Simulation summary

| formula | space group | case | measured | theory | remark | result |
|---|---|---|---|---|---|---|
| Os2MgSi2 | I4/mmm | - | - | r2SCAN+rVV10 | - | average volume per atom 15.8 Å³ per atom |
| TlRbS | P2_1/m | - | - | DFT-PBE | - | density 4.90 g cm⁻³; energy relative to competing phases -43 meV per atom; cohesive energy of the solid 2.68 eV atom⁻¹ |
| RhK2C6Sb2 | P-3m1 | - | - | phonons alone in r2SCAN, at 300 K | - | electron mean free path λ at 300 K (r2SCAN) 14.7 nm |
| RbLiLu2O4 | R-3m | - | - | r2SCANh | - | calculated direct band gap 5.31 eV; density 7.63 g cm⁻³; energy relative to competing phases 52 meV per atom |
| Sb4SSe2Te3 | Cm | sheet, 2 layers | - | PBE+D3(BJ) | - | cleavage energy Ecl 0.45 J/m^2 |
| Fe3LiK2P4 | Ibam | - | - | r2SCAN+rVV10 | - | max. atomic moment 2.92 Bohr magnetons; saturation magnetization 0.00 T |
| SnGe3Se4 | P21/m | - | - | rev-vdW-DF2 | - | enthalpy of formation -0.29 eV atom⁻¹ |
| Ir3OsGd2 | R-3m | - | - | DFT-r2SCAN | - | average volume per atom 18.1 Å³ per atom |
| RbC8I | Pm | - | - | rev-vdW-DF2 | - | average volume per atom 16.4 Å³ per atom |
| B2 AgMg | Pm-3m | +1.5% biaxial strain in the (001) plane | - | DFT (LDA) | doubtful: the k-mesh, or the interpolation on it, may be too coarse | lowest Γ-point phonon frequency excluding acoustic modes (imaginary reported as negative) 215.0 cm-1 |
| InAu2EuO4 | P2/m | - | - | DFT-r2SCAN | - | density 9.30 g cm⁻³; energy relative to competing phases 84 meV per atom; cohesive energy of the solid 4.41 eV atom⁻¹; DOS at the Fermi level 0.04 per eV per atom |
| AlGaIn2O6 | Cm | +2.25% shear strain between [100] and [010] | - | optB88-vdW | doubtful: the differences between the cells may be largely numerical noise or rounding | harmonic average of the effective mass of holes over crystal directions 7.418 m_0 |
| AgCu3Ge4O12 | P2/m | - | - | DFT-r2SCAN | - | density 5.13 g cm⁻³; energy relative to competing phases 68 meV per atom; cohesive energy of the solid 4.48 eV atom⁻¹ |
| rock-salt LaS | Fm-3m | - | volume = 25.08 Å³/atom (diffraction) | DFT-r2SCAN | - | average volume per atom 25.5 Å³ per atom |
| C49-TiSi2 | - | +1.5% biaxial strain in the (001) plane | - | DFT-PBEsol | - | largest Si–ligand distance in the first coordination shell 3.138 Å; strain perpendicular to the (001) plane -0.784 % |
| shandite Rh3Sn2S2 | R-3m | - | - | DFT-r2SCAN | - | density of states within about 0.2 eV of the Fermi energy 0.611 states/eV per atom |
| MnU2C3 | Immm | - | - | DFT-r2SCAN | - | average volume per atom 13.3 Å³ per atom |
| Fe8CN | Fm-3m | - | - | DFT-PBE | - | calculated VBM–CBM gap 0.00 eV |
| Ga2TlAsSe6 | P1 | - | - | r2SCAN+rVV10 | - | density 5.56 g cm⁻³; energy relative to competing phases 37 meV per atom; cohesive energy of the solid 3.21 eV atom⁻¹ |
| AlSc2N3 | P-3m1 | +3% biaxial strain in the (10-10) plane | - | DFT (LDA) | - | calculated VBM–CBM gap 0.34 eV |
| BiRbCs2F6 | Fm-3m | - | - | DFT-r2SCAN | - | density 4.73 g cm⁻³; energy relative to competing phases 19 meV per atom; cohesive energy of the solid 3.77 eV atom⁻¹ |
| AuCsSe | Cmcm | +2.25% biaxial strain in the (001) plane, other dimensions held | - | PBE0@PBE | - | calculated minimum direct band gap 3.462 eV |
| BeP2 | I4_1/amd | - | - | HSE06, of the electrons alone, at long wavelengths | - | birefringence 0.065; refractive index 3.120 |
| MgAuP | F-43m | - | - | DFT-r2SCAN | - | density 7.45 g cm⁻³; energy relative to competing phases 129 meV per atom; DOS at the Fermi level 0.08 per eV per atom |